Simulation summary

Cd₂CuNiZn₂ (space group Amm2) | r²SCAN+rVV10 | shear modulus 53 GPa | Young's modulus 139 GPa
IrGeP (space group Pmn21) | DFT (r2SCAN) | electronic permittivity 19.8 | ionic permittivity 9.26 | refractive index 4.45 | birefringence 0.702 | reflectance below the gap 0.401 | electronic polarisability 9.83 Å³ per formula unit
F₇PSn (space group P1), electrons in the conduction band | HSE06 + SOC | Seebeck coefficient at 300 K (doping 1e+18 per cm³) -563 μV/K | Seebeck coefficient at 300 K (doping 1e+19 per cm³) -366 μV/K | Seebeck coefficient at 300 K (doping 1e+20 per cm³) -179 μV/K | Seebeck coefficient at 300 K (doping 1e+21 per cm³) -57 μV/K
Cu₄Dy₃Ge₄ (space group Immm) | DFT (r2SCAN) | field gradient Vzz (Cu) -1.73 ×10²¹ V/m² | field gradient's asymmetry (Cu) 0.73 | quadrupole coupling size (Cu) 9.22 MHz | highest NQR line (Cu) 5.00 MHz
C15H9BrCl2O (space group P-1) | r²SCAN+rVV10 shifted to the HSE06 gap | onset of direct absorption at 10 per μm 3.11 eV | direct absorption at 589 nm 0.00 per μm | efficiency of an ideal solar cell 0.5 μm thick by direct absorption 4.5 %
CdPbSn₂Te₄ (space group P2/m) | DFT (LDA) | energy of formation -0.27 eV per atom
Bi₂Pd₃Se (space group C2/c) | DFT (r2SCAN) | resistivity times mean free path along worst axis 34.8 ×10⁻¹⁶ Ω m²
film of cubic NiAl(110) on cubic SrTiO₃(110) | r²SCAN+rVV10 (remark: this method failed a lab check: work of separation) | work of separation 1.34 J/m²
Gd₈Lu₇O₂₄Sc (space group P1̄) | DFT (r2SCAN) (remark: the magnetic order is undecided) | largest atomic moment 6.85 μB | magnetisation 0.00 T | lead of parallel spins over the best other order -1 meV per magnetic atom
SrCa2Se3 (space group P-3m1) | r²SCAN+rVV10 | distance to the next valence band 0.00 eV
CuEu₂Ge₄O₁₂ (space group P1̄), 151Eu Mössbauer spectroscopy | DFT (r2SCAN) | isomer shift against EuF3 (Eu) 1.9 mm/s
Na2Cd2TeO6 (space group C2/m) | DFT (r2SCAN) | field gradient Vzz (Te) 2.30 ×10²¹ V/m² | field gradient's asymmetry (Te) 0.10
MgPd₂Sb₂Ti (space group I4̄2d) | DFT (r2SCAN) | quadrupole coupling size (Ti) 1.86 MHz | highest NQR line (Ti) 0.399 MHz | field gradient Vzz (Sb) -3.88 ×10²¹ V/m² | field gradient's asymmetry (Sb) 0.57 | quadrupole coupling size (Sb) 50.9 MHz | highest NQR line (Sb) 14.5 MHz
LaVO4 (space group I41/a) | B3LYP | computed widest gap near the Fermi level 4.990 eV | computed gap between filled and empty levels 4.990 eV [expt.: LaVO4 (P21/c): optical gap = 3.4 eV (roughly, from a Tauc plot that assumes an indirect gap, at room temperature, by diffuse reflectance, on a polycrystal)]
MgCdS2 (space group Cm) | DFT (r2SCAN) | mean phonon frequency (Mg) 259 cm-1 | mean phonon frequency (Cd) 99 cm-1 | mean phonon frequency (S) 243 cm-1
C₆H₁₈I₄N₂Pb (space group P2₁/c) | r²SCAN+rVV10 | elastic constant (C11) 23.5 GPa | elastic constant (C12) 6.3 GPa | elastic constant (C13) 12.0 GPa | elastic constant (C22) 23.1 GPa | elastic constant (C23) 13.7 GPa | elastic constant (C33) 27.4 GPa